compound & symmetry & method & remark & result & expt. \\
\hline
ordered AlAs$_{0.5}$P$_{0.5}$ & #115 & PET-OMAD-S (machine-learned potential) & - & mean linear thermal expansivity at 300 K 3.627 ppm/°C; overall Grueneisen parameter (T = 300 K) 0.498; isobaric heat capacity at 300 K 43.02 J/(mol K); S(298.15 K) 49.88 J/(mol K) & - \\
SrCd$_{3}$O$_{4}$ & #221 & PBEsol & - & mean linear thermal expansivity at 300 K 16.43 ppm/°C; overall Grueneisen parameter (T = 300 K) 2.330; isobaric heat capacity at 300 K 185.68 J/(mol K); S(298.15 K) 238.16 J/(mol K) & - \\
ordered Cs$_{0.25}$K$_{0.75}$H & #221 & LDA & doubtful & mean linear thermal expansivity at 300 K 30.16 ppm/°C; overall Grueneisen parameter (T = 300 K) 1.026; isobaric heat capacity at 300 K 39.62 J/(mol K); S(298.15 K) 57.32 J/(mol K) & - \\
NaH (sodium hydride) & #225 & PBE & doubtful & mean linear thermal expansivity at 300 K 37.32 ppm/°C; overall Grueneisen parameter (T = 300 K) 1.285; isobaric heat capacity at 300 K 36.12 J/(mol K); S(298.15 K) 39.00 J/(mol K) & linear thermal expansion coefficient 64 10⁻⁶/K (300 to 673 K), heat capacity 36.39 J/(mol K) (298 K), standard entropy 40.02 J/(mol K) (298 K) \\
wurtzite aluminum nitride (AlN) & - & PBEsol & - & mean linear thermal expansivity at 300 K 2.983 ppm/°C; overall Grueneisen parameter (T = 300 K) 0.746; isobaric heat capacity at 300 K 30.56 J/(mol K); S(298.15 K) 20.84 J/(mol K) & linear thermal expansion coefficient 4.6 10⁻⁶/K (ceramic, 98% AlN), heat capacity 29.6 J/(mol K) (300 K), standard entropy 20 J/(mol K) (hexagonal, 298.15 K) \\
B1 rubidium bromide (RbBr) & - & LDA & - & mean linear thermal expansivity at 300 K 29.43 ppm/°C; overall Grueneisen parameter (T = 300 K) 1.485; isobaric heat capacity at 300 K 51.20 J/(mol K); S(298.15 K) 103.00 J/(mol K) & linear thermal expansion coefficient 38 10⁻⁶/K (NaCl type), Grüneisen parameter 1.43 (NaCl structure, 298 K, thermal expansion data), heat capacity 53 J/(mol K) (298 K), standard entropy 110 J/(mol K) (298 K) \\
tetragonal potassium bifluoride (KHF2) & - & PBEsol & - & mean linear thermal expansivity at 300 K 47.63 ppm/°C; CTE perpendicular to c at 300 K 41.90 ppm/°C; linear thermal expansivity along c at 300 K 59.08 ppm/°C; overall Grueneisen parameter (T = 300 K) 1.892; isobaric heat capacity at 300 K 75.68 J/(mol K); S(298.15 K) 102.56 J/(mol K) & heat capacity 76.82 J/(mol K) (tetragonal, 298 K), standard entropy 104.3 J/(mol K) (298.15 K, evaluated compilation) \\
body-centered cubic lithium (Li) & - & PBE & - & mean linear thermal expansivity at 300 K 38.77 ppm/°C; overall Grueneisen parameter (T = 300 K) 0.864; isobaric heat capacity at 300 K 23.67 J/(mol K); S(298.15 K) 27.56 J/(mol K) & linear thermal expansion coefficient 46 10⁻⁶/K (298 K), Grüneisen parameter 0.9 (bcc), heat capacity 23.64 J/(mol K) (bcc (A2), 298 K), standard entropy 29.1 J/(mol K) (298.15 K, evaluated compilation) \\
diamond-cubic germanium (Ge) & #227 & PBEsol & - & mean linear thermal expansivity at 300 K 6.282 ppm/°C; overall Grueneisen parameter (T = 300 K) 0.756; isobaric heat capacity at 300 K 23.24 J/(mol K); S(298.15 K) 32.39 J/(mol K) & linear thermal expansion coefficient 6.1 10⁻⁶/K (273 to 373 K), Grüneisen parameter 0.8 (298 K), heat capacity 22.5 J/(mol K) (diamond, 300 K), standard entropy 31.1 J/(mol K) (cubic, 298 K) \\
ordered Mg$_{0.75}$Zn$_{0.25}$S & #215 & PBEsol & - & mean linear thermal expansivity at 300 K 4.988 ppm/°C; overall Grueneisen parameter (T = 300 K) 0.558; isobaric heat capacity at 300 K 44.22 J/(mol K); S(298.15 K) 53.68 J/(mol K) & - \\
rock-salt SrTe & Fm-3m & PET-OMAD-S (machine-learned potential) & - & mean linear thermal expansivity at 300 K 14.09 ppm/°C; overall Grueneisen parameter (T = 300 K) 1.236; isobaric heat capacity at 300 K 49.72 J/(mol K); S(298.15 K) 92.12 J/(mol K) & - \\
half-Heusler YNiBi & - & PET-OMAD-S (machine-learned potential) & - & mean linear thermal expansivity at 300 K 12.44 ppm/°C; overall Grueneisen parameter (T = 300 K) 1.760; isobaric heat capacity at 300 K 73.44 J/(mol K); S(298.15 K) 112.92 J/(mol K) & - \\